Computed values

According to r2SCAN and r2SCAN+rVV10, CsAuSe (Cmcm) has an εs of 7.2.
At the r2SCAN meta-GGA level, La5Al2Sn2 (Cmce) shows a ħω_p of 1.69 eV, a Fermi-surface rms average of vF of 2.32 ×10⁵ m/s, a product of resistivity and mean free path of 44.1 ×10⁻¹⁶ Ω m², a minimum plasma frequency of 1.10 eV, a plasma frequency along the direction where it is highest of 1.93 eV and a ρλ along the most favorable axis of 34.7 ×10⁻¹⁶ Ω m².
At the HSE06 hybrid DFT level, Na₂SrTh₂N₄ (R3̄m) shows a computed band gap Eg of 2.50 eV.
According to r2SCAN+rVV10, La6SnS5 (C2/m) has a real dielectric function ε1(633 nm) of -0.10 and an Im(ε) at 633 nm of 6.9.
At the r2SCAN meta-GGA level, olivine-type Mg2SiS4 (Pnma) shows an average ħω_LO of 47 meV.
At the r2SCAN meta-GGA level, Y₂Ni₃AuGe₄ (P4̄m2) shows a principal EFG component Vzz at the Y site of 1.84 ×10²¹ V/m² and an Y quadrupolar asymmetry parameter ηQ of 0.40.
According to r2SCAN+U, Na₃MnCl₆ (P2₁/c) has a heat of formation of -1.74 eV/atom.
At the r2SCAN meta-GGA level, Ni₆AlGe (P4/mmm) shows a ħω_p of 2.91 eV, a Fermi-surface rms average of vF of 2.22 ×10⁵ m/s, a product of resistivity and mean free path of 15.4 ×10⁻¹⁶ Ω m², a minimum plasma frequency of 2.87 eV, a plasma frequency along the direction where it is highest of 2.93 eV and a ρλ along the most favorable axis of 15.3 ×10⁻¹⁶ Ω m².
According to HSE06 hybrid DFT, Ag₄SbTe₂ (C2) has a computed band gap Eg of 0.00 eV.
At the r2SCAN meta-GGA level, orthorhombic magnesium silicon nitride (T/K = 300) shows a phonon thermal conductivity along the a axis of 54 W/m·K, a phonon thermal conductivity along b of 61 W/m·K and a lattice thermal conductivity along the c axis of 60 W/m·K. When it is measured, the thermal conductivity is 23 W/(m K) (polycrystal, 300 K) and the thermal conductivity is 21.9 W/(m K) (ceramic).
At the r2SCAN meta-GGA level, Hf₄Pd₁₅Al (P4/mmm) shows a Hf 5d partial density of states at the Fermi level per eV per Hf atom of 0.11, a Pd 4d partial density of states at the Fermi level per eV per Pd atom of 0.025 and an Al 3p partial density of states at the Fermi level per eV per Al atom of 0.15.
At the r2SCAN meta-GGA level, the (112̄) surface plane of KVO₂(SeO₄)·H₂O (P2₁/c) shows a surface energy γ of 0.30 J m-2.